DFT results

| crystal | symmetry | case | functional | remark | result | lab value |
|---|---|---|---|---|---|---|
| α-aluminum oxide (01-12) surface | - | O termination above Al, from the bulk band edges | HSE06 | - | surface electron affinity χ -0.10 eV | Al2O3 (phase not stated): surface electron affinity = 1 eV |
| YNi2Al3 | No. 191 | - | r2SCAN | metallic, and in good metals electrons carry most of the heat | bulk modulus divided by modulus of rigidity 1.45; longitudinal speed of sound 6.82 km s⁻¹; shear wave velocity 4.09 km s⁻¹; Debye-averaged speed of sound 4.52 km s⁻¹; characteristic Debye temperature Θ 538 K; minimal lattice thermal conductivity (k_min) 1.3 W/m·K | - |
| MnWN2 | No. 57 | - | HSE06 | - | calculated electronic band gap 1.10 eV | - |
| Föppl-structure lithium peroxide | - | +1.6% biaxial strain in the (10-10) plane | HSE06 | - | calculated minimum direct band gap 4.106 eV | unstrained LiO (P63/mmc): optical gap = 3.0 eV (powder, 295 K, UV/Vis diffuse reflectance) |
| TlUTeO6 | No. 74 | - | r2SCAN | - | net magnetic moment μ 0.00 μB/atom | - |
| Tb2Ti2O5S2 | No. 139 | H interstitial (H_i) | r2SCAN with HSE06 band edges | 4f levels left out | charge-state transition level (-1/+1) referenced to the VBM 1.75 eV; charge-state transition level (-1/+1) under the CBM 0.14 eV | - |
| RhIrCl6 | C2 | - | r2SCAN+rVV10 | - | electron m* at 4° relative to [101] 1.3 m0; conduction-band effective mass along b 6.6 m0; electron m* at 3° relative to [10−1] 19 m0 | - |
| ErCu3Fe4O12 | Im-3 | at 300 K | r2SCAN+U | - | 50% thermal conductivity accumulation frequency at 100 nm grain size 166 1/cm; 90% thermal conductivity accumulation frequency at 100 nm grain size 530 1/cm | - |
| MgTiRhIr | F-43m | - | r2SCAN | - | reflectance at 450 nm 49 %; reflectance at 550 nm 50 %; reflectance at 633 nm 50 %; reflectance at 650 nm 50 % | - |
| C7H3AgN2O6 (011) surface | No. 14 | O (out of CO2) termination above O (out of C3O2), N, O, CH, H, CON, C, H, C3O (out of C3O2), CO (out of CO2) and CNH, from the bulk band edges | r2SCAN+rVV10 | - | valence band maximum below the vacuum level 6.77 eV | - |
| Sr2UMgO6 | No. 225 | - | CHGNet 0.3.0 (machine-learned potential) | - | average volume per atom 14.4 Å³ per atom | - |
| CoPd4Au | No. 47 | - | r2SCAN | - | mean atoms-in-molecules (AIM) charge on Co 0.56 e; mean atoms-in-molecules (AIM) charge on Pd -0.11 e; mean atoms-in-molecules (AIM) charge on Au -0.13 e | - |
| FeHfSbO6 | P42nm | - | r2SCAN+U | - | B0 211 GPa | - |
| YIn2GaN4 | P3m1 | - | PBEsol | - | lowest optical-branch frequency at the BZ center (negative for an imaginary mode) 56.91 1/cm | - |
| YCoAl5 | No. 123 | - | r2SCAN | - | real permittivity ε′ at 633 nm 4.7; ε2 at 633 nm 19 | - |
| Gd5V2O12 | C2 | - | r2SCAN+U and HSE06 | signs depend on the cell's orientation | piezoelectric matrix element d34 (strain-charge form) -2.4 pC/N; piezoelectric matrix element d36 (strain-charge form) 1.2 pC/N | - |
| Y6C2TeS3 | No. 12 | - | r2SCAN | - | interband imaginary permittivity ε″ at 3 eV 5.5; interband imaginary permittivity ε″ at 5 eV 7.2 | - |
| lanthanum oxyfluoride (LaOF) | No. 62 | - | HSE06 | - | calculated smallest valence-to-conduction band separation at the same k-point 6.56 eV; bandgap calculated with spin–orbit coupling (SOC) 6.49 eV | - |
| P-3m1 HfS2(0001) grown on Fm-3m ZrO2(111) | - | - | r2SCAN+rVV10 with HSE06 band edges | - | hole barrier from the film into the substrate 0.51 eV; electron barrier from the substrate into the film -2.63 eV | - |
| GaCr2Te4 | No. 227 | - | r2SCAN+rVV10 | - | DOS(EF) (with SOC) 0.30 per eV per atom | - |
| Cu3Ru4O12 | No. 204 | - | r2SCAN+U | - | reflectance at 450 nm 35 %; reflectance at 550 nm 31 %; reflectance at 633 nm 31 %; reflectance at 650 nm 31 % | - |
| Na2PmHoS4 | No. 10 | - | r2SCAN | 4f levels left out | E above hull 5 meV atom⁻¹; mass density 4.33 g cm⁻³ | - |
| triniobium tin (Nb3Sn) | No. 86 | (110) surface plane | r2SCAN | - | E_vac − EF 4.08 eV | - |
| zinc diselenite (ZnSe2O5) | No. 60 | temperature: 300, carriers: holes, doping: 19 | strained cells' stresses (r2SCAN+rVV10) | - | longitudinal modulus used as AMSET input 118 GPa | - |
| Hf3Mn2Pd (110) surface | No. 123 | 9.0 Å film | AM05 | doubtful: the result may owe much to the strain of another method's geometry | highest spin moment of any atom 2.507 μB | - |
| Ta3B2 | P4/mbm | (100) surface, ending in Ta over B | r2SCAN | - | surface energy per unit area 3.55 J/m^2 | - |
| MgCrVO4 | No. 74 | - | r2SCAN+U | - | ΔHf -2.65 eV atom⁻¹ | - |
| Rb2SrB3CN2 | No. 5 | - | r2SCAN+rVV10 | the magnetic order is undecided | net magnetic moment μ 0.04 μB/atom | - |
| Rb2USi4O12 | No. 2 | - | r2SCAN shifted to the HSE06 gap+SOC | - | 589 nm refractive index along an indicatrix axis inclined at 52° to b 1.59; 589 nm refractive index for polarization 7° off the c-axis 1.59; refractive index at 589 nm in a direction 35° from the a axis 1.64 | - |
| SrBi2TiO6 | No. 146 | - | r2SCAN | - | hole conductivity effective mass (directional harmonic mean) 2.858 m0 | - |
| Fm-3m SrSe(100) on P42/mnm TiO2(100) | - | - | r2SCAN+rVV10 | - | ideal work of separation (W_sep) 0.741 J/m^2; shortest interfacial contact distance 2.42 Å; interfacial dipole energy -1.19 eV | - |
| ScAlCO | No. 166 | hole-type charge carriers | r2SCAN+SOC | The undoped crystal's own electrons and holes change the coefficient by 10 μV/K or more up to 10¹⁸ per cm³ at 600 K and up to 10¹⁹ at 900 K, and the second set's often at heavier doping and lower temperature too. Those values hang on the gap, and on giving electrons and holes the same relaxation time. r2SCAN usually makes a gap too narrow. HSE06 gives these bands a gap of 1.18 eV | S (900 K, doping 1e+18 cm⁻³) 29 uV/K; S (900 K, doping 1e+19 cm⁻³) 292 uV/K; S (900 K, doping 1e+20 cm⁻³) 247 uV/K; S (900 K, doping 1e+21 cm⁻³) 67 uV/K | - |